First-principles data

Task: estimate the DFT (r2SCAN) result for U₂Co₃Al [P6₃/mmc].
Answer: max. atomic moment 1.21 μ_B, saturation magnetic polarisation Js 0.00 T, Fermi-level spin polarization magnitude 0.0 % and lowest energy among non-FM spin configurations, referenced to FM -9 meV per magnetic atom

Task: estimate the DFT (r2SCAN) result for ZrTi₂ [P6/mmm].
Answer: max. atomic moment 0.13 μ_B and Fermi-level spin polarization magnitude 2 %

Task: estimate the DFT (r2SCAN) result for Na₃Fe₄O₈ [C2/m] (remark: the magnetic order is undecided).
Answer: max. atomic moment 3.90 μ_B, saturation magnetic polarisation Js 0.00 T and lowest energy among non-FM spin configurations, referenced to FM -60 meV per magnetic atom

Q: What does PBE+U give for LiMnFe₄O₈ [C2/m]?
A: The max. atomic moment is 3.85 μ_B, the saturation magnetic polarisation Js is 0.31 T and the lowest energy among non-FM spin configurations, referenced to FM is -265 meV per magnetic atom.

Task: estimate the DFT (r2SCAN) result for Co₃Ni₂Pt [C2/m].
Answer: max. atomic moment 2.03 μ_B, saturation magnetic polarisation Js 1.25 T, Fermi-level spin polarization magnitude 70 % and lowest energy among non-FM spin configurations, referenced to FM 106 meV per magnetic atom

Q: What does DFT (r2SCAN) give for NaFe₂AsN [Cmcm]?
A: The max. atomic moment is 2.44 μ_B, the saturation magnetic polarisation Js is 0.00 T, the Fermi-level spin polarization magnitude is 0.0 % and the lowest energy among non-FM spin configurations, referenced to FM is -386 meV per magnetic atom.

Task: estimate the r²SCAN+rVV10 result for Cs2AuCrBr6 [I4/mmm].
Answer: max. atomic moment 3.03 μ_B, saturation magnetic polarisation Js 0.00 T and lowest energy among non-FM spin configurations, referenced to FM -29 meV per magnetic atom

Q: What does r²SCAN+U give for SrLa3Co2O8 [Cm] (remark: the magnetic order is undecided)?
A: The max. atomic moment is 2.48 μ_B, the saturation magnetic polarisation Js is 0.19 T and the lowest energy among non-FM spin configurations, referenced to FM is 0.0 meV per magnetic atom.

Q: What does DFT (r2SCAN) give for HgV₄O₈ [I4/m]?
A: The max. atomic moment is 0.94 μ_B, the saturation magnetic polarisation Js is 0.36 T, the Fermi-level spin polarization magnitude is 92 % and the lowest energy among non-FM spin configurations, referenced to FM is 17 meV per magnetic atom.

Q: What does DFT-PBE give for GdRh5 [P6/mmm]?
A: The max. atomic moment is 6.94 μ_B, the saturation magnetic polarisation Js is 0.00 T and the Fermi-level spin polarization magnitude is 0.0 %.

Task: estimate the r²SCAN+rVV10 result for FeAlO₂(OH)₂ [Pm].
Answer: max. atomic moment 3.83 μ_B, saturation magnetic polarisation Js 0.00 T and lowest energy among non-FM spin configurations, referenced to FM -53 meV per magnetic atom

Task: estimate the DFT (r2SCAN) result for NbVO₄ [Cmmm].
Answer: max. atomic moment 1.47 μ_B, saturation magnetic polarisation Js 0.00 T and lowest energy among non-FM spin configurations, referenced to FM -63.6 meV per magnetic atom

Q: What does DFT-PBEsol give for SrMnO₃ [C222₁]?
A: The max. atomic moment is 2.15 μ_B, the saturation magnetic polarisation Js is 0.00 T and the lowest energy among non-FM spin configurations, referenced to FM is -176 meV per magnetic atom.
When SrMnO3 (C2221) is measured, the ordered moment is 2.27 μB (for Mn, at a low temperature, by neutron diffraction, on a powder).

Q: What does r²SCAN+rVV10 give for LiMnSb [P4/nmm]?
A: The max. atomic moment is 4.24 μ_B, the saturation magnetic polarisation Js is 0.00 T, the Fermi-level spin polarization magnitude is 0.0 % and the lowest energy among non-FM spin configurations, referenced to FM is -183 meV per magnetic atom.

Q: What does r²SCAN+rVV10 give for YMnAsO [P4/nmm]?
A: The max. atomic moment is 3.93 μ_B, the saturation magnetic polarisation Js is 0.00 T and the lowest energy among non-FM spin configurations, referenced to FM is -447 meV per magnetic atom.

Task: estimate the DFT (r2SCAN) result for WMn₂B₂ [P4/m].
Answer: max. atomic moment 2.64 μ_B, saturation magnetic polarisation Js 0.98 T, Fermi-level spin polarization magnitude 3 % and lowest energy among non-FM spin configurations, referenced to FM 9 meV per magnetic atom